With PBEsol, we obtain for zircon-type BiVO4 an elastic modulus C33 of 284 GPa, an elastic modulus C44 of 35.5 GPa and an elastic modulus C66 of 9.8 GPa.

Calculations on tetragonal Pt5CuP (space group P4/mmm) (lattice fixed to that of Pt5AgP) with r2SCAN yield an elastic modulus C33 of 254.0 GPa, an elastic modulus C44 of 48.51 GPa, a Poisson's ratio from the Hill-averaged bulk and shear moduli of 0.361, a v_L (polycrystal) of 3.993 km s⁻¹, an aggregate shear-wave velocity V_S of 1.860 km s⁻¹ and a Debye temperature (elastic) of 249.9 K.

With r2SCAN, we obtain for tetragonal TaWNb2Si4As4 (space group I4mm) (lattice fixed to that of TaWNb2Si4P4) an elastic modulus C33 of 448.3 GPa, an elastic modulus C44 of 128.0 GPa, a Poisson's ratio from the Hill-averaged bulk and shear moduli of 0.247, a v_L (polycrystal) of 6.772 km s⁻¹, an aggregate shear-wave velocity V_S of 3.927 km s⁻¹ and a Debye temperature (elastic) of 527.2 K.

When Y3Fe5O12 (Ia-3d) is measured, the C44 is 76.4 GPa (garnet, single crystal, 300 K). With r2SCAN+rVV10, we obtain for yttrium iron garnet (Y3Fe5O12) an elastic modulus C33 of 273 GPa, an elastic modulus C44 of 74.5 GPa and an elastic modulus C66 of 74.5 GPa.

With r2SCAN, we obtain for Na2ThP2 (space group P-3m1) an elastic modulus C33 of 67.10 GPa, an elastic modulus C44 of 31.51 GPa, a Poisson's ratio from the Hill-averaged bulk and shear moduli of 0.234, a v_L (polycrystal) of 4.564 km s⁻¹, an aggregate shear-wave velocity V_S of 2.688 km s⁻¹ and a Debye temperature (elastic) of 305.1 K.

As measured, NaBrO3 (P213) has a C44 of 16.5 GPa (77 K, ultrasonic pulse superposition). Calculations on cubic NaBrO3 (space group P2_13) with revTPSS yield an elastic modulus C33 of 48.6 GPa, an elastic modulus C44 of 14.6 GPa and an elastic modulus C66 of 14.6 GPa.

With r2SCAN, we obtain for Ba2Cd2As2O (space group I4/mmm) an elastic modulus C33 of 75.96 GPa, an elastic modulus C44 of 15.25 GPa, a Poisson's ratio from the Hill-averaged bulk and shear moduli of 0.281, a v_L (polycrystal) of 3.614 km s⁻¹, an aggregate shear-wave velocity V_S of 1.993 km s⁻¹ and a Debye temperature (elastic) of 223.7 K.

With PBEsol, we obtain for Pd2Si3 (space group P63/mmc) an elastic modulus C33 of 277.6 GPa, an elastic modulus C44 of 4.66 GPa and a Poisson's ratio from the Hill-averaged bulk and shear moduli of 0.451.

With HSE06, we obtain for tetragonal Ir5GaAl4 (space group P4/mmm) an elastic modulus C33 of 406.1 GPa, an elastic modulus C44 of 132.1 GPa, a Poisson's ratio from the Hill-averaged bulk and shear moduli of 0.290, a v_L (polycrystal) of 5.473 km s⁻¹, an aggregate shear-wave velocity V_S of 2.977 km s⁻¹ and a Debye temperature (elastic) of 416.3 K.

With r2SCAN+D3(BJ), we obtain for trigonal NbPt3S8 (space group P-3m1) an elastic modulus C33 of 30.68 GPa, an elastic modulus C44 of 15.02 GPa, a maximum phonon frequency at Γ (simulation cell) of 350.6 cm-1 and a Poisson's ratio from the Hill-averaged bulk and shear moduli of 0.287.

With PBEsol, we obtain for tetragonal LaOs2Al2B (space group P4/mmm) an elastic modulus C33 of 260.0 GPa, an elastic modulus C44 of 84.56 GPa, an intraband plasma frequency ω_p (isotropic average) of 2.809 eV, a ħω_p,ab of 2.611 eV, a Drude plasma energy ħω_p along the c axis of 3.169 eV and an orientation-averaged ρλ product of 26.24 10⁻¹⁶ Ω m².

With WC, we obtain for rhombohedral CsTlO2 (space group R-3m) an elastic modulus C33 of 135.2 GPa, an elastic modulus C44 of 27.09 GPa, a Poisson's ratio from the Hill-averaged bulk and shear moduli of 0.329, a v_L (polycrystal) of 3.740 km s⁻¹, an aggregate shear-wave velocity V_S of 1.889 km s⁻¹ and a Debye temperature (elastic) of 239.9 K.

Calculations on tetragonal BaSr2Cu (space group P4mm) with PBEsol yield an elastic modulus C33 of 27.94 GPa, an elastic modulus C44 of 9.88 GPa, an intraband plasma frequency ω_p (isotropic average) of 2.763 eV, a ħω_p,ab of 2.830 eV, a Drude plasma energy ħω_p along the c axis of 2.625 eV and an orientation-averaged ρλ product of 21.90 10⁻¹⁶ Ω m².

With r2SCAN+D3(BJ), we obtain for TiSn2NbSe8 (space group P3m1) (on the lattice of TiSn2NbS8) an elastic modulus C33 of 101.4 GPa, an elastic modulus C44 of 24.32 GPa and a Poisson's ratio from the Hill-averaged bulk and shear moduli of 0.284.

With PBEsol, we obtain for hexagonal ZrTiAs2 (space group P-6m2) an elastic modulus C33 of 215.1 GPa, an elastic modulus C44 of 123.3 GPa, a Poisson's ratio from the Hill-averaged bulk and shear moduli of 0.262, a v_L (polycrystal) of 5.893 km s⁻¹, an aggregate shear-wave velocity V_S of 3.347 km s⁻¹ and a Debye temperature (elastic) of 420.3 K.

Measurements on LiNbO3 (R3c) find a C33 of 242 GPa (single crystal, 298 K), a C44 of 60 GPa (single crystal) and a C66 of 75 GPa (single crystal). Calculations on trigonal LiNbO3 with r2SCAN yield an elastic modulus C33 of 240 GPa, an elastic modulus C44 of 59.1 GPa and an elastic modulus C66 of 72.3 GPa.